As2S2Te (R3m, No. 160) by DD-r²SCANH => calculated minimum direct band gap 1.077 eV
CdHgZn2Se4 (P-42m), on the lattice of CdHgZn2S4 by WC => calculated minimum direct band gap 0.489 eV
rock-salt NaBr by DFT (PBEsol) => calculated minimum direct band gap 4.059 eV; vs expt.: band gap = 7.1 eV
monoclinic HfO2 (P21/c, No. 14), uniaxially strained by -2.4% along [100] by TASK => calculated minimum direct band gap 5.634 eV; vs expt.: unstrained HfO2 (monoclinic, P21/c): smallest direct gap = 5.61 eV (powder, 300 K, diffuse reflectance)
double perovskite Ba2MgTeO6 by DFT-LDA => calculated minimum direct band gap 2.390 eV
MgGeO3 ilmenite, uniaxially strained by +1% along [0001] by ωB97X => calculated minimum direct band gap 11.15 eV; vs expt.: unstrained MgGeO3 (Pbca): optical gap = 5.68 eV (polycrystal, 295 K, diffuse reflectance)
SiF4 (I-43m), at 6 GPa by HSE06+D3 => calculated minimum direct band gap 11.23 eV
ordered Sn0.5Ge0.5O2 (I-4m2, No. 119) by mBJ => calculated minimum direct band gap 3.814 eV
SbNbO4 (Cmc21, No. 36), -1.6% biaxial strain parallel to (001) by DFT (r2SCAN) => calculated minimum direct band gap 2.679 eV; vs expt.: unstrained SbNbO4 (Pna21): band gap = 3.12 eV (powder)
CsSrCO3F (P-6m2, No. 187), -2% biaxial strain parallel to (11-20) by hybrid DFT (HSE06) => calculated minimum direct band gap 6.088 eV, ΔE vs. the undeformed cell 4.495 meV atom⁻¹, mean biaxial stress (tension positive) -1.867 GPa
CH4 (C2/c, No. 15), at 6 gigapascals by rVV10 => calculated minimum direct band gap 7.984 eV
RbScTe2 (R-3m, No. 166) by hybrid DFT (HSE06) => calculated minimum direct band gap 2.289 eV, directionally averaged hole effective mass (harmonic mean) 0.309 m0
Cs2RbTl3I6 (C2/m, No. 12), -3.6% biaxial strain parallel to (001) by hybrid DFT (HSE06) => calculated minimum direct band gap 3.963 eV, ΔE vs. the undeformed cell 4.970 meV atom⁻¹, mean biaxial stress (tension positive) -0.493 GPa
ordered AuBr0.5I0.5 (P-421m, No. 113), uniaxially strained by +1% along [110] by rVV10 => calculated minimum direct band gap 1.303 eV
NaLaTi2O6 (P4/mmm, No. 123), uniaxially strained by -1.6% along [110] by AM05 => calculated minimum direct band gap 2.110 eV
CsIF6 (R-3, No. 148), -1% biaxial strain parallel to (10-10) by GW (G₀W₀@HSE06) => calculated minimum direct band gap 7.372 eV
CuCd2AlS4 (I-4, No. 82) by AM05 => calculated minimum direct band gap 0.934 eV
SiGe (P-6m2) by r²SCANh => calculated minimum direct band gap 1.278 eV
ordered CuGaSe1.5Te0.5 (C2, No. 5), [100], [010] shear strain component = +3.6% by hybrid DFT (HSE06) => calculated minimum direct band gap 1.255 eV, ΔE vs. the undeformed cell 3.835 meV atom⁻¹, shearing stress 1.452 GPa
HgZn6Se7 (R3m, No. 160) by hybrid DFT (HSE06) => calculated minimum direct band gap 1.319 eV
AgLiCdSiS4 (I-4, No. 82) by GW (G₀W₀@HSE06) => calculated minimum direct band gap 3.638 eV
β-BeO, -1.2% biaxial strain parallel to (001) by r²SCAN+rVV10 => calculated minimum direct band gap 8.210 eV; vs expt.: unstrained BeO (P63mc): band gap = 10.4 eV
Sr2ZnTe2F2 (P-4m2), +1.2% biaxial strain in the (100) plane by DFT-LDA => calculated minimum direct band gap 1.394 eV
ZrRu2Si (Fm-3m, No. 225), at 6 gigapascals by hybrid DFT (HSE06) => calculated minimum direct band gap 1.024 eV
Cs2Cd2SnTe4 (C2/m, No. 12), uniaxially strained by -1% along [100] by hybrid DFT (HSE06) => calculated minimum direct band gap 1.921 eV
Ag6SO6 (R-3, No. 148) by r²SCAN0 => calculated minimum direct band gap 2.353 eV
BeZn3O4 (I-42m, No. 121), at 2.5 gigapascals by r²SCAN+D3(BJ)-ATM => calculated minimum direct band gap 2.193 eV
CaZn3O4 (P-43m, No. 215) by HLE17 => calculated minimum direct band gap 3.015 eV
Pb2Cd2SnSe5 (P-1, No. 2) by HSE12s => calculated minimum direct band gap 1.428 eV
half-Heusler ZrRhBi, +1% biaxial strain parallel to (001) by DFT-LDA => calculated minimum direct band gap 0.863 eV
ordered SnPtS3.5Te0.5 (Cm, No. 8), [001], [010] shear strain component = +1.8% by HSEsol => calculated minimum direct band gap 1.416 eV
ordered MgSn0.5Si0.5N2 (I-42m, No. 121), uniaxially strained by -0.5% along [001] by DSH => calculated minimum direct band gap 3.778 eV, median optical excitation energy 9.389 eV